Simulation summary

r2SCAN run on La2Ni2Zn3Al(0 0 1) slab (space group #8), a half layer of Zn termination above Zn and La and, on the other side, a half layer of Zn termination above LaNi finished: average surface energy = 1.28 J m⁻², mean surface stress (fxx + fyy)/2 (tension positive) = 0.7 N/m
r2SCAN run on BaGeO3 (space group P-1) finished: energy above the ground-state hull = 6 meV per atom, cohesive energy (E_coh) = 5.38 eV per atom, crystallographic density Dx = 5.02 g cm⁻³; vs expt.: BaGeO3 (hexagonal): density 4.73 g/cm³
r²SCAN with spin–orbit coupling run on NdPdAs (space group #194), CB electrons (remark: The undoped crystal's own electrons and holes change the coefficient by 10 μV/K or more up to 10²¹ per cm³ at 300 K, up to 10²¹ at 600 K and up to 10²¹ at 900 K, and the second set's often at heavier doping and lower temperature too. Those values hang on the overlap, and on giving electrons and holes the same relaxation time. r2SCAN can close a real gap. In the DFT code and without spin-orbit coupling, HSE06 gives these bands no gap) finished: Seebeck coefficient α for a doping density of 1e+18/cm³ at 900 K = -15 μV/K, Seebeck coefficient α for a doping density of 1e+19/cm³ at 900 K = -15 μV/K, Seebeck coefficient α for a doping density of 1e+20/cm³ at 900 K = -17 μV/K, Seebeck coefficient α for a doping density of 1e+21/cm³ at 900 K = -39 μV/K
r²SCAN+rVV10 run on Na3Pu3SbSe8 (space group R-3m) finished: Js = 0.40 T, spin polarization at the Fermi level = 100 %
r²SCAN with spin–orbit coupling run on Ga2TeS2 (space group #109) finished: SOC-induced valence-band spin splitting = 0.00 meV, valence-band spin-splitting coefficient α = 0.05 eV Å, conduction-band spin splitting Δc = 1 meV, SOC-induced spin-splitting parameter α (conduction band) = 0.13 eV Å
r²SCAN with spin–orbit coupling run on Ge2TeS (space group P21/m), holes (remark: The undoped crystal's own electrons and holes change the coefficient by 10 μV/K or more up to 10¹⁸ per cm³ at 600 K and up to 10¹⁹ at 900 K, and the second set's often at heavier doping and lower temperature too. Those values hang on the gap, and on giving electrons and holes the same relaxation time. r2SCAN usually makes a gap too narrow. HSE06 gives these bands a gap of 0.83 eV) finished: Seebeck coefficient α for a doping density of 1e+18/cm³ at 300 K = 386 μV/K, Seebeck coefficient α for a doping density of 1e+19/cm³ at 300 K = 213 μV/K, Seebeck coefficient α for a doping density of 1e+20/cm³ at 300 K = 145 μV/K, Seebeck coefficient α for a doping density of 1e+21/cm³ at 300 K = 56 μV/K
SCAN+rVV10 run on Zr5Te2S2 (space group C2/m) (remark: doubtful: it includes the strain energy of another functional's geometry) finished: enthalpy of mixing ΔH_mix from the I4/m end members Zr5Te4 and Zr5S4 = -12.90 meV per atom
GW (G0W0@r²SCAN) run on tuite (tricalcium phosphate) finished: calculated electronic band gap = 8.91 eV
r2SCAN run on Ru5Si3 (space group #55), at 600 K (remark: metallic, and in good metals electrons carry most of the heat; by r2SCAN, their part is 9.7 W/(m K) at 300 K; the lattice part leaves out scattering by electrons, so may be too high) finished: κL = 2.1 W m-1 K-1, isotopically pure κph = 2.1 W m-1 K-1, lattice thermal conductivity at a crystallite size of 100 nm = 1.8 W m-1 K-1, thermal diffusivity due to phonons = 0.66 mm²/s, constant-volume heat capacity = 3.13 MJ/(m³ K), heat-capacity-weighted anharmonic phonon linewidth as a percentage of frequency = 6.8
r2SCAN run on ZnGa2GeN4 (space group #25) finished: crystallographic density Dx = 6.024 g cm⁻³, average nearest-neighbour interatomic distance = 1.882 angstrom, unit cell dimension a = 3.175 angstrom, unit-cell parameter b = 6.422 angstrom, unit-cell parameter c = 4.508 angstrom, mean distance d_avg of the 4 nearest atoms from the Ge site = 1.887 angstrom
r²SCAN+rVV10 run on C17H13ClCuN2O6 (space group #2) finished: energy above the ground-state hull = 442 meV per atom, cohesive energy (E_coh) = 4.96 eV per atom, crystallographic density Dx = 1.81 g cm⁻³
HSE06 run on cubic gallium antimonide, on the r2SCAN+rVV10 structure finished: calculated minimum vertical gap between the valence and conduction bands = 0.87 eV; vs expt.: band gap 0.7 eV (zincblende, 300 K)
PBEsol+DMFT run on MnFe2Co3 (space group #12) finished: largest screened d-shell local moment in the paramagnetic phase = 2.750 μB, maximum short-time (τ = 0) d-shell moment = 3.150 μB
r2SCAN run on monoclinic yttrium oxide finished: average electronic permittivity εel = 4.00, average static dielectric constant = 20.3, mean polar optical phonon energy = 65 meV, mean phonon frequency = 39 meV; vs expt.: Y2O3 (Ia-3): electronic permittivity 3.72 (square of refractive index); Y2O3 (cubic, Ia-3): static permittivity 15
r²SCAN+U run on Ba2Cu2FeO6 (space group #166) (remark: has imaginary modes) finished: largest imaginary phonon frequency = -60 cm-1
PBEsol run on Ru3CoNi4 (space group #123) finished: total magnetic moment per atom = 0.32 μB/atom
r2SCAN run on YSc2Mg2 (space group #63) finished: N(EF) = 0.98 per eV per atom
PBEsol run on CdHgZnS3 (space group #156), neutral interstitial Cu atom, 24-atom cell, from the pure elements finished: formation energy E_f = 1.47 eV
r2SCAN run on Ba2PtZrO6 (space group Fm-3m) finished: vibrational contribution to the free energy at 50 K = 58 meV per atom, vibrational contribution to the free energy at 100 K = 56 meV per atom, vibrational contribution to the free energy at 200 K = 44 meV per atom, vibrational contribution to the free energy at 298 K = 25 meV per atom, vibrational contribution to the free energy at 600 K = -73 meV per atom, vibrational contribution to the free energy at 1000 K = -260 meV per atom
r2SCAN run on RhIr3Ga4 (space group #123) finished: reflectivity at 450 nm = 47 %, reflectivity at 550 nm = 46 %, reflectivity at 633 nm = 48 %, reflectivity at 650 nm = 48 %
r²SCAN+rVV10 shifted to the HSE06 gap run on K3PaSn2S6 (space group C2/m) finished: refractive index at 589 nm normal to the ab plane = 2.37, index of refraction along b at a wavelength of 589 nm = 2.83, refractive index at 589 nm for light polarized along a = 2.83
HSE06 run on FeCoNiAu3 (space group Pm) finished: N(E) within ~0.4 eV of EF = 0.261 states/eV per atom, spin polarization P close to the Fermi level = -13.97 %, largest single-site spin moment (m_max) = 3.402 μB
r2SCAN run on Gd2VZnAs2O2 (space group #115) finished: Zn 3d electron count per atom (filled states) = 10, barycentre of the filled part of the Zn 3d band referenced to the Fermi energy = -8.06 eV, As 4s electron count per atom (filled states) = 1.7, barycentre of the filled part of the As 4s band referenced to the Fermi energy = -11.62 eV, As 4p electron count per atom (filled states) = 4.2, barycentre of the filled part of the As 4p band referenced to the Fermi energy = -3.41 eV
r2SCAN run on SrPd6SiAs3 (space group #187) finished: real part of the dielectric constant at a wavelength of 633 nm = -5.2, Im(ε) at 633 nm = 14
r2SCAN run on LuFe4Al8 (space group #139) finished: mean imaginary part of the interband dielectric function from 800 to 2500 nm = 33
r²SCAN+rVV10 run on AgHg3Cl8 (space group #2) finished: hole density-of-states effective mass = 7.5 m_e, valence band effective density of states Nv at 300 K = 5.2e+20 per cm³, splitting between the top valence band and the next same-spin band = 0.21 eV
r2SCAN run on Ta3Nb3Sn2 (space group #25) finished: interband part of Im ε(ω) at a photon energy of 0.5 eV = 74, interband part of Im ε(ω) at a photon energy of 0.75 eV = 45, interband part of Im ε(ω) at a photon energy of 1 eV = 31, interband part of Im ε(ω) at a photon energy of 1.25 eV = 31, interband part of Im ε(ω) at a photon energy of 1.5 eV = 31, interband part of Im ε(ω) at a photon energy of 2 eV = 25
r²SCAN+rVV10 run on Ba2CeBe2As4 (space group #12) finished: energy above the ground-state hull = 29 meV per atom, cohesive energy (E_coh) = 4.29 eV per atom, crystallographic density Dx = 5.49 g cm⁻³
r²SCAN+rVV10 run on SrGe2P2 (space group #166), +1.5% uniaxial strain along [0001] finished: unit cell dimension a = 3.867 angstrom, unit-cell parameter c = 25.53 angstrom, crystallographic density Dx = 4.443 g cm⁻³, average nearest-neighbour interatomic distance = 2.619 angstrom, shortest Ge–neighbor distance in the first coordination shell = 2.513 angstrom, maximum first-shell Ge–neighbour separation r_max = 2.513 angstrom
PBEsol run on AlB2-type scandium diboride finished: enthalpy of formation = -0.89 eV per atom; vs expt.: formation enthalpy -307 kJ/mol (298 K, solute-solvent drop calorimetry)
HSE06 run on C16H18Br2N2NiO2S4 (space group #2) finished: calculated minimum vertical gap between the valence and conduction bands = 3.06 eV
r²SCAN+rVV10 run on Ag2MgSiTe4 (space group I-42m) finished: total magnetic moment per atom = 0.00 μB/atom